Researchers measured Ca2MgSi2O7 (åkermanite, P-421m, 24 atoms per cell) and found that its cell volume is 308 Å³.
When Cr2CdO4 (Fd-3m, Z = 8, diffraction) is measured, the cell volume is 629 Å³.
Researchers measured GdNi2B2C (I4/mmm, 12 atoms per cell, diffraction) and found that its cell volume is 132 Å³.
Researchers measured Cs4U5O17 (Pbcn, 104 atoms per cell, diffraction) and found that its cell volume is 1990 Å³.
Researchers measured KNO3 (R3m, hexagonal axes, Z = 3, 298 K, diffraction) and found that its cell volume is 233 Å³.
Researchers measured Al2CoO4 (cubic, Fd-3m, 56 atoms per cell) and found that its cell volume is 535 Å³.
Researchers measured Ca5(PO4)3Br (apatite, P63/m, Z = 2, single crystal, X-ray diffraction) and found that its cell volume is 556 Å³.
Researchers measured H9C6NO3 (Pna21, Z = 4, 203 K, diffraction) and found that its cell volume is 706 Å³.
When Rb2SnI6 (K2PtCl6 type, Fm-3m, Z = 4) is measured, the cell volume is 1560 Å³.
Researchers measured EuMnBi2 (tetragonal SrMnBi2-type, I4/mmm, Z = 4, single crystal, 300 K, single-crystal neutron diffraction) and found that its cell volume is 465 Å³.
Researchers measured Tl2Au (I4/mcm, Z = 4, diffraction) and found that its cell volume is 295 Å³.
Researchers measured KFe2S3 (Cmcm, 24 atoms per cell, diffraction) and found that its cell volume is 540 Å³.